r²SCAN+rVV10 predicts that InHg2CuS4 in Pmn2_1 has a volume per atom of 23.2 Å^3/atom. DFT-r2SCAN gives AgZnF3 in Cmcm a volume per atom of 13.2 Å^3/atom. Measurements on AgZnF3 (Pm-3m) find a volume of 11.77 Å³/atom (diffraction). r²SCAN+U+rVV10 gives RbTiVBr6 in C2/c a volume per atom of 33.2 Å^3/atom. DFT-HSE06 predicts that Sn2Pb2CdTe5 in Imm2 has a volume per atom of 32.3 Å^3/atom. DFT-r2SCAN gives Ti3S4 in P6_3/m a volume per atom of 18.9 Å^3/atom. DFT-r2SCAN gives Zr2NpSr3N6 in C2/m a volume per atom of 15.2 Å^3/atom. HSE06+D3(BJ) predicts that Sc3BiSe6 in Pm has a volume per atom of 23.9 Å^3/atom. DFT-PBEsol predicts that MoP2 (molybdenum diphosphide) in C2/m (at 6 GPa) has a volume per atom of 13.9 Å^3/atom. DFT (LDA) predicts that GaIn2NSb2 in P3m1 (-1.5% biaxial strain in the (11-20) plane) has a volume per atom of 24.7 Å^3/atom. r²SCAN+rVV10 gives HgCaK2Br6 in R3 a volume per atom of 33.0 Å^3/atom. OFR2 predicts that Cd2Au2ScY in P4/mmm (1 + 1 superlattice) has a volume per atom of 20.4 Å^3/atom. DFT-r2SCAN predicts that Pd8YP2 in C2/m has a volume per atom of 15.9 Å^3/atom. DFT-r2SCAN predicts that Cu4Pd in P4_2/m has a volume per atom of 12.2 Å^3/atom. Experimentally, it has a volume of 12.44 Å³/atom (diffraction). OFR2 gives SiSe2 (silicon diselenide) in I-42d (+3.6% biaxial strain in the (001) plane) a volume per atom of 26.4 Å^3/atom. When unstrained SiSe2 (Ibam) is measured, the volume is 28.28 Å³/atom (diffraction). DFT-r2SCAN gives Sr2Pb2HoCu3O8 in P21/c a volume per atom of 14.3 Å^3/atom. r²SCAN+U+rVV10 gives FeNaBr4 in Pnma a volume per atom of 31.0 Å^3/atom. DFT-HSE06 predicts that β-tin in I4_1/amd (-1% uniaxial strain along [001]) has a volume per atom of 27.2 Å^3/atom. When unstrained Sn (I41/amd) is measured, the volume is 27.06 Å³/atom (298 K, diffraction). DFT-PBEsol predicts that Nb2TaN5 in Cmc2_1 has a volume per atom of 12.7 Å^3/atom. AM05 predicts that PtMnZr in P4/nmm (remark: not the ground state) has a volume per atom of 16.7 Å^3/atom. DFT-r2SCAN predicts that ordered Mg2.5Cd0.5La4Ge in I4/mmm has a volume per atom of 29.9 Å^3/atom. DFT-r2SCAN gives V6NiPt3 in Amm2 a volume per atom of 13.5 Å^3/atom. DFT-PBEsol predicts that PdSeO4 (palladium selenate) in C2/c has a volume per atom of 15.8 Å^3/atom. optB88-vdW predicts that Ti2ZrScP2 in I4mm has a volume per atom of 16.6 Å^3/atom. DFT-r2SCAN predicts that Ni2NbTiSi4 in P4mm has a volume per atom of 13.5 Å^3/atom. DFT-PBEsol gives ordered GaSbTe2.5Se0.5 in P1 a volume per atom of 32.0 Å^3/atom. N12 gives Cd2OSe in I-42d (at 8 GPa) a volume per atom of 19.6 Å^3/atom. DFT-r2SCAN gives Cr2AlNaO8 in C2/m a volume per atom of 12.8 Å^3/atom. DFT-r2SCAN gives GaPt8 in I4/mmm a volume per atom of 15.1 Å^3/atom. DFT-r2SCAN predicts that Sc3Y in Imm2 has a volume per atom of 27.1 Å^3/atom. r²SCAN+rVV10 gives Hg·NH3 in Aem2 a volume per atom of 11.4 Å^3/atom. r²SCAN+rVV10 predicts that In2CdGeN4 in I-42m has a volume per atom of 14.2 Å^3/atom. PET-MAD-S 1.6 (machine-learned potential) gives 15R-ZnS in R3m a volume per atom of 19.6 Å^3/atom. Experimentally, it has a volume of 19.85 Å³/atom (15-layer polytype, diffraction).